Computed values

We ran r2SCAN+rVV10 with HSE06 band edges on 1L-MoSSe/1L-MoxW1−xSe2 (x = 0.25) (remark: this method failed a lab check: barrier for holes) and found that its valence band offset (bottom layer relative to the top layer) is 0.253 eV.
We ran r2SCAN+rVV10 on C12H12Br2CdN2 (space group C2/c, No. 15) and found that its single-crystal elastic constant C11 is 24.3 GPa, its single-crystal elastic constant C12 is 11.9 GPa, its single-crystal elastic constant C13 is 16.8 GPa, its single-crystal elastic constant C22 is 30.5 GPa, its single-crystal elastic constant C23 is 8.8 GPa and its single-crystal elastic constant C33 is 25.6 GPa.
When AlB2-type USi2 is calculated with r2SCAN meta-GGA, the interband ε2 at 0.5 eV is 83, the interband ε2 at 0.75 eV is 61, the interband ε2 at 1 eV is 50, the interband ε2 at 1.25 eV is 37, the interband ε2 at 1.5 eV is 31 and the interband ε2 at 2 eV is 22.
When c-TiS2 is calculated with BLYP, the average volume per atom is 21 Å^3/atom. In the lab, TiS2 (C2/m) shows a volume of 39.12 Å³/atom (diffraction).
We ran HSE06 hybrid DFT on TeSe3O (space group P1, No. 1) and found that its E_form is -0.2 eV atom⁻¹.
We ran r2SCAN meta-GGA on intermetallic Y3ZrZn4 (space group P4/mmm, No. 123) and found that its bulk modulus B is 74 GPa.
When the calcium palladium silicide Ca2Pd2Si (space group C2/c, No. 15) is calculated with r2SCAN meta-GGA, the ρλ along the worst axis is 42.1 ×10⁻¹⁶ Ω m².
When the point defect K_Ba in Ba3(VO)2(PO4)4 (space group P-1, No. 2) (site 2i at 0.42 0.79 0.41) is calculated with r2SCAN with HSE06 band edges (remark: further charges may be stable), the no-phonon line energy for electron trapping by the defect in charge state 0 is 2.04 eV, the Franck–Condon shift for electron capture at charge 0 is 1.14 eV, the mean energy of the phonons coupled to electron capture by a center of charge 0 is 72 meV, the lower bound on the Huang–Rhys factor S for electron capture in charge state 0 is 15.8 and the vertical emission energy for radiative electron capture by the 0 state is 0.90 eV.
When the calcium magnesium selenide Ca4MgSe5 (space group R-3m, No. 166) (at 600 K) is calculated with r2SCAN+rVV10, the median mean free path of heat-carrying phonons is 7.7 nm, the median group velocity of heat-carrying phonons is 2.5 km s⁻¹ and the median τ of heat-carrying phonons is 3.3 ps.
When Sr3Bi2O (space group Cmcm) is calculated with r2SCAN+rVV10, the E_form is -1.7 eV atom⁻¹.
We ran HSE12 on a sheet of InNbO3 (space group R-3) (2 layers) and found that its calculated band gap Eg is 1.5 eV.
We ran HSE06 hybrid DFT on intermetallic AgSn2 (space group Fm-3m, No. 225) (on the lattice of CuSn2) and found that its calculated band gap Eg is 0.0 eV.
When Cs2MnP2O7 (space group Pnma, No. 62) is calculated with r2SCAN+U, the Vzz(Mn) is 2.75 ×10²¹ V/m², the EFG asymmetry (Mn) is 0.35, the magnitude of the Mn quadrupole coupling constant is 22.0 MHz and the highest ν_NQR(Mn) is 6.44 MHz.
When the point defect Zr_Sr in cubic perovskite SrTiO3 is calculated with DD-RSH-CAM (remark: further charges may be stable; The perfect crystal gains by a distortion that a defect or a carrier set off in another calculation, so it is probably unstable at 0 K, and these numbers are for the undistorted form), the emission linewidth at 300 K for hole capture by the +1 charge state is 0.75 eV.
When the scandium gallium aluminum nitride Sc3Ga2Al2N7 (space group R-3m, No. 166) is calculated with r2SCAN meta-GGA, the E_form is -1.3 eV atom⁻¹.
We ran r2SCAN meta-GGA on TlSb4F13 (space group I-4, No. 82) and found that its frequency of the most intense Raman mode is 536 cm-1, its % of total integrated Raman intensity in the dominant peak is 22, its Raman scattering efficiency of the most intense mode is 93 ×10⁻⁹ per cm per sr, its sum of the scattering efficiencies of all Raman lines is 430 ×10⁻⁹ per cm per sr and its mean ε∞ is 2.76.
We ran HSE06 hybrid DFT on NaAg5F6 (space group C2/m) and found that its calculated band gap Eg is 1.7 eV.
We ran r2SCAN meta-GGA on the magnesium hafnium nitride MgHf5N6 (space group C2/m, No. 12) and found that its Hf-5d N(EF) per eV per Hf atom is 0.42 and its N-2p N(EF) per eV per N atom is 0.088.
When intermetallic WRhPt6 (space group I4/mmm, No. 139) is calculated with r2SCAN meta-GGA, the average interband contribution to Im(ε) in the 800–2500 nm range is 82.
We ran r2SCAN meta-GGA on La3AsO3 (space group C2/m, No. 12) (at 300 K) and found that its κph ∥ a is 2.1 W m⁻¹ K⁻¹, its κ_lat (b axis) is 4.0 W m⁻¹ K⁻¹ and its c-axis lattice thermal conductivity is 1.8 W m⁻¹ K⁻¹.
When intermetallic Au2InZn3 (space group P-4m2, No. 115) is calculated with HSE06 hybrid DFT (remark: without LO-TO splitting), the highest-frequency Γ mode without LO–TO splitting is 163 cm-1.
We ran the RPA on the volume (on r2SCAN's orbitals) on NaCl-type ThS and found that its volume in the random-phase approximation is 22.88 Å^3/atom. When it is measured, the volume is 22.80 Å³/atom (diffraction).
When the uranium iridium boride UIr3B2 (space group P6/mmm, No. 191) is calculated with r2SCAN meta-GGA, the 2p-projected electron count per B site in the occupied bands is 2.5 and the EF-referenced center of mass of the occupied B 2p partial DOS is -5.14 eV.
We ran Stillinger-Weber (force field) on ordered Zn0.5Hg0.5Se (space group Cm, No. 8) (remark: without LO-TO splitting) and found that its highest-frequency Γ mode without LO–TO splitting is 313 cm-1.